DFT results

With SevenNet-0 (machine-learned potential), we obtain for FeMnW2V4 (space group Pmm2) a ΔH_f of -0.18 eV/atom.

Calculations on Y2Te2S (space group Ibam) with r2SCAN+rVV10 yield an rms displacement of Y along the a axis at 298 K of 0.099 Å, an RMS atomic displacement (Y, b axis, 298 K) of 0.090 Å, an Y c-axis RMS displacement at 298 K of 0.118 Å, an rms displacement of Te along the a axis at 298 K of 0.099 Å, an RMS atomic displacement (Te, b axis, 298 K) of 0.085 Å and a Te c-axis RMS displacement at 298 K of 0.119 Å.

With MS1, we obtain for Ga2PtRu (space group P4/mmm) an average volume per atom of 13.8 Å3/atom.

With r2SCAN+rVV10, we obtain for Al0.5Si0.39Mg0.11O1.64 glass (remark: a learned potential made the glass; this method failed its lab check; its conductivities tend to be low) an Allen–Feldman thermal conductivity κ_AF at 300 K of 1.16 W/(m K) and a thermal diffusivity κ/(ρc) at 300 K of 0.533 mm²/s.

With PET-MAD-S 1.6+D3(BJ) (machine-learned potential), we obtain for InNbF8 (space group Amm2) a ΔH_f of -3.09 eV/atom.

Calculations on M-type hexaferrite Fe12BaO19 with rVV10 yield a μ_spin(Fe) of 3.16 μ_B and a μ_spin(O) of 0.10 μ_B. In the lab, it shows an ordered moment of 4.27 μB (single crystal, for Fe, 4 K, single-crystal neutron diffraction).

Calculations on PtHo3 (space group Pnma) with DFT-r2SCAN (remark: 4f moments left out; the magnetic order is undecided) yield a largest atomic magnetic moment of 0.04 μ_B, a magnetic polarization J of 0.05 T, a modulus of the electron spin polarization P(E_F) of 16 % and an energy by which FM order is favored over the best competing order of 4 meV per magnetic atom.

With DFT-r2SCAN, we obtain for Rh12Na2Si7 (space group P-6) a volumetric mass density of 8.07 g/cm³, a formation energy with respect to competing phases of -14 meV per atom, a cohesive energy of 5.51 eV/atom and a DOS at the Fermi level of 0.45 per eV per atom.

With DFT-r2SCAN, we obtain for the Sc4SiS2 (0 0 1) surface (space group Cmcm) (terminated by half a layer of ScSi, with Sc beneath) a mean of the two principal surface stresses (tension positive) of 0.6 N/m.

With r2SCAN+rVV10, we obtain for PtTa2Te6 (space group C2/m) an ε_1 at 633 nm of 10 and an Im(ε) at 633 nm of 11.

Calculations on the interface between Os (0001) and YOF (0001) with r2SCAN+rVV10 (remark: this method failed a lab check: a work of adhesion's change between two substrates) yield a W_sep of 0.57 J m-2, a work of adhesion (lesser of the work of separation and twice the metal surface energy) of 0.57 J m-2 and a wetting angle of 148 degrees.

Calculations on Ca2Ge (space group Pnma) with optB88-vdW yield a calculated band gap of 0.36 eV.

With DFT-PBEsol, we obtain for CuRhTi4 (space group Cmmm) a softest optical mode frequency at q = 0 (negative if unstable) of 109.0 cm-1.

Calculations on PuNaKCl6 (space group P-31c) with r2SCAN+rVV10 yield a ΔE_hull of 10 meV per atom, a cohesive energy of 3.71 eV/atom, a volumetric mass density of 3.15 g/cm³ and a formation energy with SOC of -2.208 eV/atom.

Calculations on Pd9Fe2Nb (space group P4/mmm) with DFT-r2SCAN yield a normalized volume derivative of the magnetic moment, (V/M)(dM/dV) of 0.21 and a K of 191 GPa.

Calculations on Ti5Mn4SnH4 (space group Cmmm) with DFT-r2SCAN yield an average volume per atom of 12.2 Å3/atom.

Calculations on HgZnSSe (space group P63mc) with DFT-HSE06 yield a unit-cell parameter a of 4.108 Å, a cell length c of 13.42 Å, a volumetric mass density of 6.385 g/cm³ and an avg. NN distance r_NN of 2.430 Å.

With DFT-r2SCAN, we obtain for GaRuBaP (space group P4/nmm) a N_5d(E_F) of Ba in states/(eV·Ba atom) of 0.30, a N_4d(E_F) of Ru in states/(eV·Ru atom) of 0.28, a N_4s(E_F) of Ga in states/(eV·Ga atom) of 0.048, a N_4p(E_F) of Ga in states/(eV·Ga atom) of 0.46 and a N_3p(E_F) of P in states/(eV·P atom) of 0.077.

With DFT-r2SCAN, we obtain for TbCl2F (space group C2/c) (at 300 K) an intragranular κ_lat along the a axis (grain size 100 nm) of 2.1 W/(m K), a single-grain lattice thermal conductivity κ_l (b axis, 100 nm grain) of 1.6 W/(m K) and an intragrain lattice thermal conductivity along c for a grain size of 100 nm of 2.4 W/(m K).

Calculations on Ge0.34Te0.53Se0.13 glass with r2SCAN+rVV10 (remark: a learned potential made the glass; this method failed its lab check; its conductivities tend to be low) yield a vibrational thermal conductivity at 100 K in the Allen–Feldman model of 0.131 W/(m K), a vibrational thermal conductivity at 150 K in the Allen–Feldman model of 0.136 W/(m K), a vibrational thermal conductivity at 200 K in the Allen–Feldman model of 0.138 W/(m K), a vibrational thermal conductivity at 250 K in the Allen–Feldman model of 0.139 W/(m K), a vibrational thermal conductivity at 400 K in the Allen–Feldman model of 0.140 W/(m K) and a vibrational thermal conductivity at 500 K in the Allen–Feldman model of 0.141 W/(m K).

Calculations on Cd2Cs2SSe2 (space group C2/m) with optB88-vdW (remark: doubtful) yield a m_h* (harmonic average over directions) of 0.768 mₑ.

With DFT-r2SCAN, we obtain for PtMn3 (space group P-4m2) an ω_max of 259 cm-1, an average phonon frequency of 165 cm-1, a θ_D (from mean phonon frequency) of 317 K, a largest phonon band gap of 0 cm-1, a ZPVE of 30.7 meV per atom and an isochoric specific heat capacity (298 K) of 0.262 J/(g K).

Calculations on Zn3MgCd2O6 (space group P1) with DFT-PBEsol yield a ΔH_f of -1.50 eV/atom.

With r2SCAN+rVV10, we obtain for C9H8N3O5SV (space group P21/m) a Bader partial charge averaged over V sites of 2.20 e, a Bader partial charge averaged over C sites of 0.33 e, a Bader partial charge averaged over O sites of -1.10 e, a Bader partial charge averaged over N sites of -0.89 e, a Bader partial charge averaged over H sites of 0.32 e and a Bader partial charge averaged over S sites of 0.45 e.

With PET-MAD-S 1.6 (machine-learned potential), we obtain for LiNaKAsS4 (space group I-4) a S-wave velocity of the polycrystalline material of 2.404 km/s and a θ_D from the mean sound velocity of 277.2 K.

With r2SCAN with HSE06 band edges, we obtain for the O_N defect in BeGeN2 (space group Pna2_1) (Wyckoff position 4a (0.07, 0.12, 0.37)) a zero-phonon line (ZPL) for hole capture at q = -1 of 3.31 eV, a relaxation energy E_rel (hole capture, initial charge -1) of 1.31 eV, an average phonon energy for hole capture in charge state -1 of 57 meV, a lower bound on the Huang–Rhys factor S for hole capture in charge state -1 of 22.8, a classical nonradiative hole-trapping barrier (defect charge -1 before capture) of 0.77 eV and an E_em (radiative h⁺ capture, initial charge -1) of 2.01 eV.

With DFT-r2SCAN, we obtain for WCrP2 (space group Pmc21) an average volume per atom of 13.7 Å3/atom.

Calculations on KMnPO4 (space group P-1) with r2SCAN+U yield a volumetric mass density of 2.99 g/cm³ and a formation energy with respect to competing phases of -29 meV per atom. Experiment gives KMnPO4 (phase not stated) a density of 3.2 g/cm³ (single crystal, 293 K).

With DFT-r2SCAN, we obtain for W2ZrO8 (space group Pmn2_1) an elastic constant C44 of 43.0 GPa, an elastic constant C55 of 12.6 GPa and an elastic constant C66 of 31.3 GPa.

Calculations on CS2 (space group P42/mnm) with HSE06+BSE yield a binding energy of the lowest zero-momentum exciton of 2.204 eV and a lowest bright exciton energy of 3.100 eV.

With MS-PBEl, we obtain for VZr2N2 (space group C2/m) (remark: doubtful: it includes the strain energy of another functional's geometry) a ΔH_f of -1.33 eV/atom.

With DFT-HSE06, we obtain for In2GeSTe2 (space group P3m1) a DOS within ~0.2 eV of E_F of 0.108 states/eV per atom, a Hill-averaged shear modulus G_H of 15.76 GPa, a Hill-averaged Young's modulus of 40.76 GPa, a c11 of 72.94 GPa, a c12 of 28.80 GPa and a c13 of 25.76 GPa.